First-principles data

Ni0.25Pd0.75Ge [Pnma], randomly substituted solid solution / r2SCAN meta-GGA / mixing energy: 19.0 meV/atom / enthalpic interaction parameter: 0.202 eV per shared site / density ρ: 8.97 g cm⁻³ / deviation from Vegard's law, (V − V_Vegard)/V_Vegard: 0.5 %
orthorhombic Ir2Si(010)/cubic CoSi2(110) stack / r2SCAN+rVV10 / W_sep: 4.46 J m⁻² / shortest distance across the interface: 2.32 Å / ΔΦ (film relative to the substrate): 0.23 eV
Sr2USe4 [Pbam] / r2SCAN+rVV10 / energy above the ground-state hull: 19 meV/atom / cohesive energy: 4.97 eV per atom / density ρ: 5.77 g cm⁻³ / formation energy with SOC: -2.017 eV per atom
UB4 [P4/mbm] / r2SCAN meta-GGA / elastic shear modulus: 189 GPa / Young's modulus E: 423 GPa / lateral contraction ratio ν: 0.12 / density ρ: 9.25 g cm⁻³ / hydrostatic bulk modulus: 184 GPa / universal anisotropy index A^U: 0.08 [experimental value: shear modulus = 191.6 GPa (polycrystal, resonant ultrasound), Young's modulus = 432.5 GPa (polycrystal, resonant ultrasound), Poisson's ratio = 0.15 (polycrystal, resonant ultrasound spectroscopy), density = 9.38 g/cm³ (tetragonal, theoretical density), bulk modulus = 194.2 GPa (polycrystal, resonant ultrasound)]
BaAu2Zn2 [P4/nmm] / r2SCAN+rVV10 / density ρ: 9.90 g cm⁻³ / E_hull (compound itself excluded from the hull): 16 meV/atom / cohesive energy: 3.16 eV per atom / Fermi-level density of states: 0.39 per eV per atom
LuAP [I4/mcm], p-type carriers / HSE06 with spin–orbit coupling / maximum power factor divided by relaxation time at 300 K: 38 ×10¹⁰ W/(m K² s) / maximum power factor divided by relaxation time at 600 K: 70 ×10¹⁰ W/(m K² s) / maximum power factor divided by relaxation time at 900 K: 83 ×10¹⁰ W/(m K² s)
Y4CoZn3 [P4/mmm] / r2SCAN meta-GGA / total magnetic moment per atom: 0.0 μB per atom
Y8Ge3PSe4 [R-3m] / r2SCAN meta-GGA / average interband ε₂ between 800 and 2500 nm: 5.4
GaCrSe3 [P2_1/m] / r2SCAN+rVV10 / energy above the ground-state hull: 57 meV/atom / cohesive energy: 3.70 eV per atom / density ρ: 5.08 g cm⁻³
Hf2VFe3 [R-3m] / r2SCAN meta-GGA / electric field gradient Vzz at Hf: 0.14 ×10²¹ V/m² / ηQ(Hf): 0.00 / magnitude of the Hf quadrupole coupling constant: 11.5 MHz / highest-frequency Hf NQR line: 2.47 MHz / electric field gradient Vzz at V: -2.67 ×10²¹ V/m² / ηQ(V): 0.00
LaOS [Cmce] / r2SCAN meta-GGA (remark: without LO-TO splitting) / highest-frequency Γ mode without LO–TO splitting: 503 cm⁻¹ [experimental value: highest zone-centre phonon = 498 cm⁻¹ (powder, Raman)]
CaYNi2Ge4 [Amm2] / r2SCAN meta-GGA / average QTAIM atomic volume of Ca: 13.4 Å3 / average QTAIM atomic volume of Y: 15.8 Å3 / average QTAIM atomic volume of Ni: 15.0 Å3 / average QTAIM atomic volume of Ge: 21.0 Å3
TiPd9Te2 [P4/mmm] / r2SCAN meta-GGA / CIE 1976 lightness: 82 / color coordinate a*: 1 / b*: 5 / C* (CIELAB color): 5
orthorhombic OsAs2(010)/cubic CsCl(110) / r2SCAN+rVV10 with HSE06 band edges / valence band offset ΔEv (positive if lower in the substrate): 1.29 eV / conduction band offset ΔEc (positive if lower in the substrate): -4.05 eV
bcc tantalum / DFT (PBE) / V/N: 18 A^3/atom [experimental value: volume = 18.06 Å³/atom (diffraction)]
VFeCoSn [F-43m] / r2SCAN with spin–orbit coupling / orbital magnetic moment of vanadium with spins along the a axis: -0.014 μB / orbital magnetic moment of iron with spins along the a axis: 0.025 μB / orbital magnetic moment of cobalt with spins along the a axis: 0.041 μB
Ca11Al14O32 [C2], neutral Al vacancy, site 4c at 0.23 0.88 0.21, Al-rich / r2SCAN meta-GGA / formation energy before relaxation: 13.80 eV / total magnetic moment change ΔM: 1 μB
NaTlS2 [R-3m], 300 K / r2SCAN meta-GGA / κ_lat (a axis): 1.6 W/mK / lattice thermal conductivity along the b axis: 1.6 W/mK / phonon thermal conductivity parallel to c: 0.96 W/mK
Ba2Mn2Bi2O [P6_3/mmc] / r2SCAN+rVV10 / mean on-site force constant Φii of Ba: 68 N/m / mean on-site force constant Φii of Mn: 111 N/m / mean on-site force constant Φii of Bi: 83 N/m / mean on-site force constant Φii of O: 132 N/m
MgNi2TeO6 [P2_1/c] / r2SCAN+U / mean atoms-in-molecules (AIM) charge on Mg: 1.77 e / mean atoms-in-molecules (AIM) charge on Ni: 1.33 e / mean atoms-in-molecules (AIM) charge on Te: 3.43 e / mean atoms-in-molecules (AIM) charge on O: -1.31 e
Ti7As2S2 [Imm2] / r2SCAN meta-GGA / elastic shear modulus: 78.4 GPa / Young's modulus E: 200 GPa / lateral contraction ratio ν: 0.28 / density ρ: 5.41 g cm⁻³ / hydrostatic bulk modulus: 150 GPa
AlTa3(PO4)6 [R3], electrons / HSE06 with spin–orbit coupling (remark: The electrons are so heavy that they may hop rather than move in bands, which the calculation assumes) / thermoelectric power (TEP) at 900 K with doping of 1e+18 per cubic centimetre: -785 μV/K / thermoelectric power (TEP) at 900 K with doping of 1e+19 per cubic centimetre: -587 μV/K / thermoelectric power (TEP) at 900 K with doping of 1e+20 per cubic centimetre: -388 μV/K / thermoelectric power (TEP) at 900 K with doping of 1e+21 per cubic centimetre: -188 μV/K
CdHg3S3Se [R3m] / r2SCAN meta-GGA / minimum optical phonon frequency ω_min at the Γ point (imaginary modes negative): 17.55 cm⁻¹ / κl,avg (300 K): 0.582 W/mK / κph(300 K) perpendicular to the c axis: 0.712 W/mK / κL along the c axis at 300 K: 0.323 W/mK / direction-averaged lattice contribution to the thermal conductivity at 300 K with every element isotopically pure: 0.586 W/mK
CaAu2Zn4 [P42/mnm] / r2SCAN meta-GGA / CIE 1976 lightness: 84 / color coordinate a*: 2 / b*: 1 / C* (CIELAB color): 2
Nd2RhAg [P2_1/m] / r2SCAN meta-GGA / formation energy per atom: -0.5 eV per atom
C10H8N14Zn [P-1] / r2SCAN+rVV10 / electric field gradient Vzz at Zn: -4.08 ×10²¹ V/m² / ηQ(Zn): 0.25 / magnitude of the Zn quadrupole coupling constant: 12.0 MHz / highest-frequency Zn NQR line: 3.56 MHz
C20H15I2NO [P-1] / r2SCAN+rVV10 / shortest C–H distance: 1.08 Å / shortest C–O distance: 1.23 Å / shortest C–N distance: 1.36 Å / minimum C–C interatomic distance: 1.39 Å / shortest C–I distance: 2.10 Å
PrYbS3 [Cmcm] / r2SCAN meta-GGA (remark: One compound that might be among its lowest competing phases, Pr4Yb11S22 (structure by analogy, space group C2/m, with 37 atoms in its primitive cell), went uncalculated, so the energy above the hull may be too low; One structure of this formula that might lie lower, PrYbS3 (structure by analogy, space group P2_1/m, with 40 atoms in its primitive cell), went uncalculated, so the energy above the hull may be too low) / energy above the ground-state hull: 16 meV/atom
SrCu3Se3 [R-3] / r2SCAN meta-GGA / Sr 4d projected DOS at the Fermi level (states/eV per Sr atom): 0.13 / Cu 3d projected DOS at the Fermi level (states/eV per Cu atom): 0.57 / Se 4p projected DOS at the Fermi level (states/eV per Se atom): 0.66
FeIrS4 [P2_1/c] / r2SCAN meta-GGA / Fe 3d PDOS per atom integrated over occupied states: 6.9 / normalized first moment of the occupied Fe 3d projected density of states about EF: -2.59 eV / Ir 5d PDOS per atom integrated over occupied states: 7.5 / normalized first moment of the occupied Ir 5d projected density of states about EF: -4.61 eV / S 3p PDOS per atom integrated over occupied states: 4.3 / normalized first moment of the occupied S 3p projected density of states about EF: -5.92 eV
LiGaCl3 [Pnma] / r2SCAN meta-GGA / Ga 4s PDOS per atom integrated over occupied states: 1.0 / occupied Ga 4s band center relative to the valence band maximum: -6.00 eV / Ga 4p PDOS per atom integrated over occupied states: 1.6 / Cl 3p PDOS per atom integrated over occupied states: 5.5 / occupied Cl 3p band center relative to the valence band maximum: -2.21 eV
Zn23Cr7TiSnN32 [Cm] / HSE06 hybrid DFT / formation energy per atom: -0.1 eV per atom